DFT results

YAsO4 (I41/a) (temperature: 300) was studied in Boltzmann equation in PET-MAD, on a structure that the potential relaxed and DFT didn't, where its mean lattice thermal conductivity at 300 K by the Boltzmann equation in a learned potential equals 11.67 W/(m K), its lattice thermal conductivity in its best direction at 300 K by the Boltzmann equation in a learned potential equals 13.50 W/(m K), its lattice thermal conductivity in its worst direction at 300 K by the Boltzmann equation in a learned potential equals 8.00 W/(m K), its ratio of the best direction's lattice thermal conductivity to the worst's at 300 K by the Boltzmann equation in a learned potential equals 1.69, its mean lattice thermal conductivity with one isotope of each element at 300 K by the Boltzmann equation in a learned potential equals 11.68 W/(m K) and its mean width of the phonons, as a share of their frequency, at 300 K by the Boltzmann equation in a learned potential equals 1.09 %.
KLaHgTe3 (Pnma) (temperature: 300) was studied in Boltzmann equation in PET-MAD, on a structure that the potential relaxed and DFT didn't, where its mean lattice thermal conductivity at 300 K by the Boltzmann equation in a learned potential equals 0.47 W/(m K), its lattice thermal conductivity in its best direction at 300 K by the Boltzmann equation in a learned potential equals 0.75 W/(m K), its lattice thermal conductivity in its worst direction at 300 K by the Boltzmann equation in a learned potential equals 0.22 W/(m K), its ratio of the best direction's lattice thermal conductivity to the worst's at 300 K by the Boltzmann equation in a learned potential equals 3.37, its mean lattice thermal conductivity with one isotope of each element at 300 K by the Boltzmann equation in a learned potential equals 0.47 W/(m K) and its mean width of the phonons, as a share of their frequency, at 300 K by the Boltzmann equation in a learned potential equals 5.12 %.
Within Boltzmann equation in PET-MAD, on a structure that the potential relaxed and DFT didn't, palmierite-type barium phosphate (temperature: 300) is found to have a mean lattice thermal conductivity at 300 K by the Boltzmann equation in a learned potential of 1.81 W/(m K), a lattice thermal conductivity in its best direction at 300 K by the Boltzmann equation in a learned potential of 2.15 W/(m K), a lattice thermal conductivity in its worst direction at 300 K by the Boltzmann equation in a learned potential of 1.64 W/(m K), a ratio of the best direction's lattice thermal conductivity to the worst's at 300 K by the Boltzmann equation in a learned potential of 1.31, a mean lattice thermal conductivity with one isotope of each element at 300 K by the Boltzmann equation in a learned potential of 1.82 W/(m K) and a mean width of the phonons, as a share of their frequency, at 300 K by the Boltzmann equation in a learned potential of 3.38 %.
ZnBeTe2 (P-4m2) (temperature: 300) was studied in Boltzmann equation in PET-MAD, on a structure that the potential relaxed and DFT didn't, where its mean lattice thermal conductivity at 300 K by the Boltzmann equation in a learned potential equals 22.70 W/(m K), its lattice thermal conductivity in its best direction at 300 K by the Boltzmann equation in a learned potential equals 23.62 W/(m K), its lattice thermal conductivity in its worst direction at 300 K by the Boltzmann equation in a learned potential equals 20.88 W/(m K), its ratio of the best direction's lattice thermal conductivity to the worst's at 300 K by the Boltzmann equation in a learned potential equals 1.13, its mean lattice thermal conductivity with one isotope of each element at 300 K by the Boltzmann equation in a learned potential equals 24.69 W/(m K) and its mean width of the phonons, as a share of their frequency, at 300 K by the Boltzmann equation in a learned potential equals 0.60 %.
Within Boltzmann equation in PET-MAD, on a structure that the potential relaxed and DFT didn't, AgLa3GeSe3S4 (P63) (temperature: 300) is found to have a mean lattice thermal conductivity at 300 K by the Boltzmann equation in a learned potential of 1.30 W/(m K), a lattice thermal conductivity in its best direction at 300 K by the Boltzmann equation in a learned potential of 1.84 W/(m K), a lattice thermal conductivity in its worst direction at 300 K by the Boltzmann equation in a learned potential of 1.03 W/(m K), a ratio of the best direction's lattice thermal conductivity to the worst's at 300 K by the Boltzmann equation in a learned potential of 1.80, a mean lattice thermal conductivity with one isotope of each element at 300 K by the Boltzmann equation in a learned potential of 1.31 W/(m K) and a mean width of the phonons, as a share of their frequency, at 300 K by the Boltzmann equation in a learned potential of 2.10 %.
Within Boltzmann equation in PET-MAD, on a structure that the potential relaxed and DFT didn't, Rb4ZnGa12Sb4P6 (I-43m) (temperature: 300) is found to have a mean lattice thermal conductivity at 300 K by the Boltzmann equation in a learned potential of 1.79 W/(m K), a lattice thermal conductivity in its best direction at 300 K by the Boltzmann equation in a learned potential of 1.79 W/(m K), a lattice thermal conductivity in its worst direction at 300 K by the Boltzmann equation in a learned potential of 1.79 W/(m K), a ratio of the best direction's lattice thermal conductivity to the worst's at 300 K by the Boltzmann equation in a learned potential of 1.00, a mean lattice thermal conductivity with one isotope of each element at 300 K by the Boltzmann equation in a learned potential of 1.80 W/(m K) and a mean width of the phonons, as a share of their frequency, at 300 K by the Boltzmann equation in a learned potential of 1.50 %.
Within Boltzmann equation in PET-MAD, on a structure that the potential relaxed and DFT didn't, Mg2ZnAsP (I41/acd) (temperature: 300) is found to have a mean lattice thermal conductivity at 300 K by the Boltzmann equation in a learned potential of 1.12 W/(m K), a lattice thermal conductivity in its best direction at 300 K by the Boltzmann equation in a learned potential of 1.25 W/(m K), a lattice thermal conductivity in its worst direction at 300 K by the Boltzmann equation in a learned potential of 0.87 W/(m K), a ratio of the best direction's lattice thermal conductivity to the worst's at 300 K by the Boltzmann equation in a learned potential of 1.45, a mean lattice thermal conductivity with one isotope of each element at 300 K by the Boltzmann equation in a learned potential of 1.13 W/(m K) and a mean width of the phonons, as a share of their frequency, at 300 K by the Boltzmann equation in a learned potential of 3.25 %.
Rb3Zn7TlSn6Sb10 (R3c) (temperature: 300) was studied in Boltzmann equation in PET-MAD, on a structure that the potential relaxed and DFT didn't, where its mean lattice thermal conductivity at 300 K by the Boltzmann equation in a learned potential equals 0.32 W/(m K), its lattice thermal conductivity in its best direction at 300 K by the Boltzmann equation in a learned potential equals 0.33 W/(m K), its lattice thermal conductivity in its worst direction at 300 K by the Boltzmann equation in a learned potential equals 0.31 W/(m K), its ratio of the best direction's lattice thermal conductivity to the worst's at 300 K by the Boltzmann equation in a learned potential equals 1.07, its mean lattice thermal conductivity with one isotope of each element at 300 K by the Boltzmann equation in a learned potential equals 0.32 W/(m K) and its mean width of the phonons, as a share of their frequency, at 300 K by the Boltzmann equation in a learned potential equals 6.20 %.
Within Boltzmann equation in PET-MAD, on a structure that the potential relaxed and DFT didn't, ordered Mg1.5Zn1.5As2 (I213) (temperature: 300) is found to have a mean lattice thermal conductivity at 300 K by the Boltzmann equation in a learned potential of 2.00 W/(m K), a lattice thermal conductivity in its best direction at 300 K by the Boltzmann equation in a learned potential of 2.00 W/(m K), a lattice thermal conductivity in its worst direction at 300 K by the Boltzmann equation in a learned potential of 2.00 W/(m K), a ratio of the best direction's lattice thermal conductivity to the worst's at 300 K by the Boltzmann equation in a learned potential of 1.00, a mean lattice thermal conductivity with one isotope of each element at 300 K by the Boltzmann equation in a learned potential of 2.01 W/(m K) and a mean width of the phonons, as a share of their frequency, at 300 K by the Boltzmann equation in a learned potential of 2.67 %.
Within Boltzmann equation in PET-MAD, on a structure that the potential relaxed and DFT didn't, HfW2N4 (Pbcn) (temperature: 300) is found to have a mean lattice thermal conductivity at 300 K by the Boltzmann equation in a learned potential of 17.41 W/(m K), a lattice thermal conductivity in its best direction at 300 K by the Boltzmann equation in a learned potential of 25.57 W/(m K), a lattice thermal conductivity in its worst direction at 300 K by the Boltzmann equation in a learned potential of 6.92 W/(m K), a ratio of the best direction's lattice thermal conductivity to the worst's at 300 K by the Boltzmann equation in a learned potential of 3.69, a mean lattice thermal conductivity with one isotope of each element at 300 K by the Boltzmann equation in a learned potential of 18.64 W/(m K) and a mean width of the phonons, as a share of their frequency, at 300 K by the Boltzmann equation in a learned potential of 0.45 %.
LuZr2NbO8 (C2) (temperature: 300) was studied in Boltzmann equation in PET-MAD, on a structure that the potential relaxed and DFT didn't, where its mean lattice thermal conductivity at 300 K by the Boltzmann equation in a learned potential equals 1.92 W/(m K) and its mean width of the phonons, as a share of their frequency, at 300 K by the Boltzmann equation in a learned potential equals 4.50 %.
LiGaS2 (lithium thiogallate) (Pna21) (temperature: 300) was studied in Boltzmann equation in PET-MAD, on a structure that the potential relaxed and DFT didn't, where its mean lattice thermal conductivity at 300 K by the Boltzmann equation in a learned potential equals 11.36 W/(m K), its lattice thermal conductivity in its best direction at 300 K by the Boltzmann equation in a learned potential equals 12.60 W/(m K), its lattice thermal conductivity in its worst direction at 300 K by the Boltzmann equation in a learned potential equals 10.25 W/(m K), its ratio of the best direction's lattice thermal conductivity to the worst's at 300 K by the Boltzmann equation in a learned potential equals 1.23, its mean lattice thermal conductivity with one isotope of each element at 300 K by the Boltzmann equation in a learned potential equals 11.60 W/(m K) and its mean width of the phonons, as a share of their frequency, at 300 K by the Boltzmann equation in a learned potential equals 0.87 %. In experiments on LiGaS2 (Pna21), the thermal conductivity is 8.44 W/(m K) (along a, 296.5 K, laser flash).
NiPd4O5 (Ama2) (temperature: 300) was studied in Boltzmann equation in PET-OMat, on a structure that the potential relaxed and DFT didn't, where its mean lattice thermal conductivity at 300 K by the Boltzmann equation in a learned potential equals 42.68 W/(m K), its lattice thermal conductivity in its best direction at 300 K by the Boltzmann equation in a learned potential equals 47.64 W/(m K), its lattice thermal conductivity in its worst direction at 300 K by the Boltzmann equation in a learned potential equals 35.83 W/(m K), its ratio of the best direction's lattice thermal conductivity to the worst's at 300 K by the Boltzmann equation in a learned potential equals 1.33, its mean lattice thermal conductivity with one isotope of each element at 300 K by the Boltzmann equation in a learned potential equals 47.26 W/(m K) and its mean width of the phonons, as a share of their frequency, at 300 K by the Boltzmann equation in a learned potential equals 0.44 %.
Cd4TeS3 (P-43m) (temperature: 300) was studied in Boltzmann equation in PET-MAD, on a structure that the potential relaxed and DFT didn't, where its mean lattice thermal conductivity at 300 K by the Boltzmann equation in a learned potential equals 5.35 W/(m K), its lattice thermal conductivity in its best direction at 300 K by the Boltzmann equation in a learned potential equals 5.35 W/(m K), its lattice thermal conductivity in its worst direction at 300 K by the Boltzmann equation in a learned potential equals 5.35 W/(m K), its ratio of the best direction's lattice thermal conductivity to the worst's at 300 K by the Boltzmann equation in a learned potential equals 1.00, its mean lattice thermal conductivity with one isotope of each element at 300 K by the Boltzmann equation in a learned potential equals 5.44 W/(m K) and its mean width of the phonons, as a share of their frequency, at 300 K by the Boltzmann equation in a learned potential equals 1.63 %.
HoCo3O6 (C2/m) (temperature: 300) was studied in Boltzmann equation in PET-OMat, on a structure that the potential relaxed and DFT didn't, where its mean lattice thermal conductivity at 300 K by the Boltzmann equation in a learned potential equals 19.11 W/(m K), its lattice thermal conductivity in its best direction at 300 K by the Boltzmann equation in a learned potential equals 27.52 W/(m K), its lattice thermal conductivity in its worst direction at 300 K by the Boltzmann equation in a learned potential equals 8.07 W/(m K), its ratio of the best direction's lattice thermal conductivity to the worst's at 300 K by the Boltzmann equation in a learned potential equals 3.41, its mean lattice thermal conductivity with one isotope of each element at 300 K by the Boltzmann equation in a learned potential equals 19.12 W/(m K) and its mean width of the phonons, as a share of their frequency, at 300 K by the Boltzmann equation in a learned potential equals 0.80 %.
Within Boltzmann equation in PET-OMat, on a structure that the potential relaxed and DFT didn't, NiTe2O5 (Pbcn) (temperature: 300) is found to have a mean lattice thermal conductivity at 300 K by the Boltzmann equation in a learned potential of 2.28 W/(m K), a lattice thermal conductivity in its best direction at 300 K by the Boltzmann equation in a learned potential of 2.62 W/(m K), a lattice thermal conductivity in its worst direction at 300 K by the Boltzmann equation in a learned potential of 2.08 W/(m K), a ratio of the best direction's lattice thermal conductivity to the worst's at 300 K by the Boltzmann equation in a learned potential of 1.26, a mean lattice thermal conductivity with one isotope of each element at 300 K by the Boltzmann equation in a learned potential of 2.29 W/(m K) and a mean width of the phonons, as a share of their frequency, at 300 K by the Boltzmann equation in a learned potential of 3.09 %.